Pd₃Ni in I4/mmm | DFT-r2SCAN | volume per atom 14 Å³/atom
Rh2GaAs in Pmn21 | DFT-r2SCAN | volume per atom 15 Å³/atom
In7N3Sb4 in R3 | DFT-HSE06 | volume per atom 24 Å³/atom
In₂Zn₃Ba₂ in C2/m | DFT-r2SCAN | volume per atom 30 Å³/atom
OsLiBr₆ in R-3m, at 1 GPa | MACE-MPA-0 (machine-learned potential) | volume per atom 33 Å³/atom
B2 CuSc | DFT-r2SCAN | volume per atom 17 Å³/atom; vs lab value: volume = 17.26 Å³/atom (diffraction)
Pt₁₀LaCaSb₂ in R-3 | DFT-r2SCAN | volume per atom 19 Å³/atom
Rb4TeSSe4 in Cm, +2.4% biaxial strain in the (100) plane | SCAN+rVV10 | volume per atom 35 Å³/atom
PtHfS₄ in P1, at 3 GPa | rev-vdW-DF2 | volume per atom 19 Å³/atom
ZrCdAg₂S₄ in I-42m | DFT-r2SCAN | volume per atom 25 Å³/atom
TiMoTeSeS2 in P-3m1 | rev-vdW-DF2 | volume per atom 21 Å³/atom
Ni₅Li₂Si in P4/mmm | DFT-r2SCAN | volume per atom 11 Å³/atom
Ag3CuSe2 in R32 | DFT (LDA) | volume per atom 20 Å³/atom
IrFe₂ in Cmcm | DFT-r2SCAN | volume per atom 13 Å³/atom
MoO3-II in P21/m, +4.5% biaxial strain in the (001) plane | rVV10 | volume per atom 13 Å³/atom; vs lab value: unstrained MoO3 (Pnma): volume = 12.69 Å³/atom (diffraction)
Al₂Pt₃Ca in P6/mmm | optB88-vdW | volume per atom 18 Å³/atom
AuRb₃Po in P6₃/m | r²SCAN+rVV10 | volume per atom 43 Å³/atom
RuCo₂Ir₁₂ in I4/m | DFT-PBEsol | volume per atom 14 Å³/atom
β-RbCrCl3 in C2/m | DFT-r2SCAN | volume per atom 27 Å³/atom
Ba5Ag in C2/m | DFT-r2SCAN | volume per atom 55 Å³/atom
Zn₂AgAu₂Ca in P-3m1 | MACE-MPA-0 (machine-learned potential) | volume per atom 20 Å³/atom
scandium bismuthide in Pm-3m | DFT (LDA) | volume per atom 24 Å³/atom
Rb4CuAgP2 in C2/m, C2/m order with 33% unlike pairs | DFT-HSE06 | volume per atom 31 Å³/atom
Cd₂SnTe₃ in Ama2 | DFT-PBEsol | volume per atom 28 Å³/atom